Calculated properties

When the lithium rhodium hydride Li3RhH4 [Cmcm] is calculated with DFT (r2SCAN), the ρ_calc is 2.90 g/cm^3, the decomposition energy (negative if stable) is -15 meV atom⁻¹ and the cohesion energy is 2.91 eV atom⁻¹.
When intermetallic V3Al [Pm-3n] is calculated with hybrid DFT (HSE06), the formation energy from the elements is -0.16 eV atom⁻¹.
We ran r2SCAN+rVV10 on tin disulfide [R-3m] and found that its √⟨u²⟩ per Cartesian component for Sn at 0 K is 0.039 Å and its √⟨u²⟩ per Cartesian component for S at 0 K is 0.051 Å.
When Zn3BeS4 [R3m] is calculated with DFT (r2SCAN), the ρ_calc is 3.78 g/cm^3, the decomposition energy (negative if stable) is 37 meV atom⁻¹ and the cohesion energy is 3.51 eV atom⁻¹.
We ran r2SCAN+rVV10 on a (111)-oriented surface of rock salt lead selenide (terminated by a half-occupied layer of Pb, with Se beneath, from the bulk band edges) and found that its surface ionisation energy is 3.99 eV.
When Sr8Mg3FeMo4O24 [C2/m] is calculated with r2SCAN+U, the atomic volume is 12.3 A^3/atom.
When rhenium on an aluminum phosphide (110) substrate is calculated with DFT (r2SCAN), the areal energy density of the interface is 1.46 J m⁻².
When YMg3Zn8 [P3m1] is calculated with DFT (r2SCAN), the optical dielectric constant (real part, 633 nm) is -15 and the imaginary part of the dielectric function at 633 nm is 31.
When Sr2CuO3 [Immm] is calculated with SevenNet-0 (machine-learned potential), the atomic volume is 14.9 A^3/atom. Measurements on it find a volume of 14.54 Å³/atom (diffraction).
We ran DFT (r2SCAN) on the barium silver zinc fluoride BaAg2ZnF8 [P-1] and found that its mean local plus induced spin moment per Ag atom is 1 Bohr magnetons.
We ran hybrid DFT (HSE06) on the copper hafnium oxide Cu4Hf3O8 [R-3m] and found that its calculated E_g is 3.23 eV.
When ThSnPo [I4/mmm] is calculated with DFT (r2SCAN), the formation energy from the elements is -0.94 eV atom⁻¹.
We ran hybrid DFT (HSE06) on the potassium lithium rhodium fluoride K2LiRh3F12 [R-3m] and found that its calculated minimum direct band gap is 3.60 eV and its calculated band gap including spin-orbit coupling is 3.50 eV.
When the manganese iron silicide MnFeSi2 [P2_1] is calculated with DFT (r2SCAN), the shear modulus G is 119 GPa and the Young's modulus is 295 GPa.
When ordered AlP0.5Sb0.5 [Fdd2] is calculated with DFT (r2SCAN) (remark: doubtful), the electron effective mass m* is 0.33 mₑ.
We ran DFT (r2SCAN) on KAgZrF6 [P312] and found that its direction-averaged optical dielectric constant is 2.074, its static refractive index n(0) averaged over directions is 1.440 and its optical birefringence (extraordinary minus ordinary) is -0.070.
When ThB2O5 [C2/c] (T = 300 K) is calculated with DFT (r2SCAN), the median speed of heat-carrying phonons is 3.6 km/s and the median relaxation time of heat-carrying phonons is 4.7 ps.
When the strontium scandium niobium oxide Sr3ScNb2O9 [P-3m1] is calculated with DFT (r2SCAN), the ρλ along the worst axis is 27.0 ×10⁻¹⁶ Ω m².
When electron carriers in calcium zirconium nitride CaZrN2 [R-3m] is calculated with HSE06 + spin-orbit coupling, the peak relaxation-time-normalized power factor at 300 K is 10 ×10¹⁰ W/(m K² s), the peak relaxation-time-normalized power factor at 600 K is 28 ×10¹⁰ W/(m K² s) and the peak relaxation-time-normalized power factor at 900 K is 50 ×10¹⁰ W/(m K² s).
When the barium indium ruthenium oxide Ba2InRuO6 [P-3m1] is calculated with DFT (r2SCAN), the Curie–Weiss θ is -127 K.
We ran DFT (r2SCAN) on Zr3FeIr2 [Cmmm] and found that its plasma frequency is 4.33 eV, its rms band velocity at the Fermi level is 4.46 ×10⁵ m/s, its ρλ is 12.7 ×10⁻¹⁶ Ω m², its smallest intraband plasma frequency is 4.30 eV, its maximum plasma frequency is 4.35 eV and its product of resistivity and electron mean free path along the most favourable axis is 12.2 ×10⁻¹⁶ Ω m².
When SrCa2PdPt6B2 [R-3m] is calculated with DFT (r2SCAN), the elastic stiffness C11 is 252 GPa, the elastic stiffness C12 is 94.4 GPa, the elastic stiffness C13 is 83.0 GPa, the elastic stiffness C33 is 254 GPa, the elastic stiffness C44 is 43.4 GPa and the elastic stiffness C14 is 6.5 GPa.
We ran r2SCAN+rVV10 with HSE06 band edges on silicon carbide (100) [F-43m] deposited on cubic Ca3SnO (100) and found that its VBO (film relative to the substrate) is -1.46 eV and its CBO (film relative to the substrate) is 0.527 eV.
When SmRh2Ge2 [I4/mmm] is calculated with DFT (r2SCAN), the reflectance at 450 nm is 42 %, the reflectance at 550 nm is 46 %, the reflectance at 633 nm is 52 % and the reflectance at 650 nm is 53 %.